Calculated properties

Compound & Space group & Case & Functional & Result & measured \\
\hline
MoO3·H2O & P1 & - & r²SCAN+rVV10 & volumetric mass density 3.53 g/cm³; cohesion energy 4.79 eV/atom & H2MoO4 (phase not stated): density = 3.11 g/cm³ \\
CsCuTe4 & P212121 & - & r²SCAN+rVV10 & energy liberated on incorporation of O2 3.60 eV per molecule; gravimetric O2 uptake in the first step 10.2 % & - \\
NaLi2BrCl2 & Cmc21 & - & TASK & theoretical smallest vertical gap minus fundamental gap at the TASK level 0.00 eV & - \\
CrB-type VB & - & - & PBEsol & λ 0.186; electron MFP at 300 K 15.40 nm & - \\
ordered GeS0.5Se0.5 & Pmc21 & ultrathin sheet, 3 monolayers & LDA & theoretical energy gap 1.1 eV & bulk GeS0.5Se0.5 (alloy, Pnma): band gap = 1.28 eV (optical absorption) \\
PbMgSiTe4 & I-4 & - & HSE06 & theoretical direct gap Eg^dir 1.38 eV & - \\
ordered Cs0.25K0.75F & Pm-3m & - & WC & me* 0.51 m_0 & - \\
SiC & P3m1 & under 5 GPa pressure & PBEsol & hole effective mass mh* harmonically averaged over directions 0.578 m_0 & SiC (6H, P63mc) at ambient pressure: hole mass = 1 m_e (single overall value) \\
Tl3VO4 & P-3 & - & r²SCAN+rVV10 & average volume per atom 20 Å³ per atom & - \\
KP4N7(010) surface & Pmn21 & - & r2SCAN & E_surf 1.2 J m⁻² & - \\
Hf3Pt & Pm-3n & - & r2SCAN & volumetric mass density 15.59 g/cm³; energy above the convex hull of competing phases 75 meV/atom; cohesion energy 6.75 eV/atom; density of states at the Fermi energy 1.16 per eV per atom & - \\
Ti2AlN & P63/mmc & -3% biaxial strain in the (0001) plane, other dimensions held & PBEsol & near-Fermi-level density of states (DOS, window half-width ≈ 0.2 eV) 0.435 states/eV per atom; strain energy 31.79 meV/atom; average of the two in-plane principal stresses (tension taken as positive) -14.13 GPa & - \\
PbV3O6(PO4) & P21/c & - & r²SCAN+U & E_f -2.3 eV/atom & - \\
TlGeI3 & R3c & - & HSE06 & theoretical energy gap 2.0 eV & - \\
Bi2O2(SeO3) & Cm & - & r²SCAN+rVV10 & E_f -1.2 eV/atom & Bi2O2(SeO3) (Aem2): formation enthalpy = -884.5 kJ/mol (298.15 K, determinations scatter widely, none recommended, decomposition vapour pressure) \\
SiO2 & F-43m & - & r2SCAN & volumetric mass density 1.39 g/cm³; cohesion energy 6.34 eV/atom & SiO2 (amorphous, fused silica): density = 2.21 g/cm³ (298 K); SiO2 (α-quartz, P3221): cohesive energy = 1859 kJ/mol (298 K, enthalpy of atomisation from thermochemical data) \\